Simulation summary

Compound	Symmetry	System	Functional	Remark	Result	observed
monteponite (cadmium oxide)	-	-	LDA	-	volume 12 Å³ per atom	volume = 12.94 Å³/atom (diffraction)
Ba2LaN2Nd	P4mm	-	PBEsol	-	volume 32 Å³ per atom	-
MoNb4Ta	Cmmm	uniaxial [100] strain of +1%	r2SCAN	-	longest distance from Nb to its first shell of neighbours 3.312 Å; mean transverse strain -0.345 %	-
Sn2P2S6	Pc	-	r²SCAN+rVV10	-	rms displacement along one axis at 298 K (Sn) 0.151 Å; rms displacement along one axis at 298 K (P) 0.109 Å; rms displacement along one axis at 298 K (S) 0.129 Å	-
In2GaAlAs4	P-4m2	on the lattice of In2GaAlSb4	r²SCAN0	-	calculated smallest direct gap 0.664 eV	-
Ruddlesden–Popper O7Sr3V2	I4/mmm	at 1.5 GPa	MS-B86bl	-	density of states within about 0.4 eV of the Fermi level 0.324 states/eV per atom; spin polarisation near the Fermi level 90.26 %; largest spin moment on one atom 1.009 μB	-
TaNi3	P63/mmc	(10-10) surface, 8.8 Å film	TASK	-	density of states within about 0.2 eV of the Fermi level 0.425 states/eV per atom	-
Bi2Ga4O9	Pbam	-	LDA	-	energy of formation -2.0 eV per atom	-
LiO6RuTe	P4_2nm	-	r2SCAN	-	Neel temperature 40 K; mean field temperature 71 K; Curie Weiss temperature -99 K; magnon bandwidth 15 meV; fastest magnon speed 5.8 km/s; slowest magnon speed 2.3 km/s	-
CaMg2S3	Immm	-	r2SCAN	-	energy of formation -1.9 eV per atom	-
MgI2(0001) (P-3m1)/SrCaGe(001) (Pnma) heterojunction	-	-	r²SCAN+rVV10 with HSE06 band edges	-	valence offset (film less substrate) -3.86 eV; conduction offset (film less substrate) -0.576 eV	-
Sc5Ga2Sb	I4/mcm	(102) surface	r²SCAN+rVV10	-	work function 3.7 eV	-
Hf3TiN2	Amm2	-	r2SCAN	-	lattice constant a 3.193 Å; lattice constant b 7.513 Å; lattice constant c 7.272 Å	-
Co13Ir2	P-1	-	r²SCAN+DMFT at 600 K with a fixed double counting, paramagnetic	-	paramagnet's gap by DMFT 0.0 eV; largest instantaneous local moment along one axis by DMFT 1.57 μB; paramagnet's largest lasting local moment along one axis by DMFT 0.59 μB	-
beta-gallium(III) oxide	C2/m	complex formed by substitutional Li on the Ga site and substitutional S on the O site	HSE06	Li_Ga–S_O(+4) has rearranged away from the named sites; S_O(+4) may not be converged; the host may rearrange around S_O(+4)	binding energy (positive if they attract) (Li_Ga(0) + S_O(+4) → Li_Ga–S_O(+4)) 6.43 eV	-
NiPdSc	C2/m	-	r2SCAN	-	shear modulus 42.1 GPa; Young's modulus 115 GPa; Poisson ratio 0.37; density 7.78 g/cm³; hydrostatic bulk modulus 142 GPa; universal anisotropy index 3.4	-
carlfriesite (CaO8Te3)	-	-	DD-r²SCANH with spin-orbit coupling	-	calculated band gap 4.4 eV	-
amorphous Ga17As50Te33 (at.%)	-	-	r²SCAN+rVV10	a learned potential made the glass; this method failed its lab check; its conductivities tend to be low	Allen-Feldman thermal conductivity (600 K) 0.153 W/(m K)	-
PbFCl-type barium hydride chloride	-	-	r2SCAN	-	calculated band gap 3.8 eV	-
TaMn4Pt	F-43m	-	r2SCAN	-	log moment slope with log volume 1.94; hydrostatic bulk modulus 118 GPa	-
Ca2LaNbO6	R3	O vacancy defect, 9b position, fractional coordinates 0.07, 0.67, 0.28	r²SCAN with HSE06 band edges	further charges may be stable	zero phonon line (hole capture at charge +1) 3.50 eV; mean phonon energy (hole capture at charge +1) 52 meV; emission peak if radiative (hole capture at charge +1) 2.34 eV	-
Br6InLiPa	P-31c	-	r²SCAN+rVV10 shifted to the HSE06 gap	-	refractive index at long wavelengths 1.87; electronic permittivity 3.50; refractive index at 589 nm 1.92; birefringence at long wavelengths 0.006; birefringence at 589 nm 0.009; Abbe number 26	-
AsCsHK	P3m1	-	MACE-MPA-0 (machine-learned potential)	-	lowest optical phonon at the zone centre (negative if imaginary) 42.89 cm⁻¹	-
C10H11NO8Zn	P2_1	-	r²SCAN+rVV10 shifted to the HSE06 gap	-	onset of direct absorption at 1 per μm 3.69 eV; calculated onset above band gap 0.00 eV; onset of direct absorption at 10 per μm 3.70 eV; direct absorption at 589 nm 0.00 per μm; efficiency of an ideal solar cell 0.5 μm thick by direct absorption 0.6 %	-
Ge3La2Rh4Si	P-4m2	-	r2SCAN	-	absorption of a small sphere in water (400 to 700 nm) 20 μm²/μm³; absorption of a small sphere in water (700 to 1350 nm) 6.3 μm²/μm³	-
CaO8Zn7	P3m1	-	r2SCAN	signs depend on the cell's orientation	Pockels coefficient (r33) 3.65 pm/V; Pockels coefficient (r51) -1.03 pm/V; Pockels coefficient (r13) -0.99 pm/V; Pockels coefficient (r22) 0.53 pm/V	-
SrCaNBr	R3m	-	r2SCAN	-	mean electron mass 0.58 electron masses	-
double perovskite Ca2MgO6Te	-	-	r2SCAN	-	rms displacement at 298 K (Ca, a) 0.079 Å; rms displacement at 298 K (Ca, b) 0.079 Å; rms displacement at 298 K (Ca, c) 0.081 Å; rms displacement at 298 K (Mg, a) 0.071 Å; rms displacement at 298 K (Mg, b) 0.070 Å; rms displacement at 298 K (Mg, c) 0.069 Å	-
AlCuSr2Zn6	R-3m	-	r2SCAN	-	colour CIELAB (L*) 84; colour CIELAB (a*) -1; colour CIELAB (b*) 2; colour CIELAB (C*) 2	-
F6MgSrZn	P-31c	-	r2SCAN	-	isochoric specific heat at 298 K 0.661 J/(g K)	-
In4NiPd	Fmmm	-	HSE06	-	density of states within about 0.4 eV of the Fermi level 0.353 states/eV per atom	-
oP10-chromium tetraboride	-	-	r2SCAN	-	rms displacement along one axis at 298 K (Cr) 0.040 Å; rms displacement along one axis at 298 K (B) 0.059 Å	-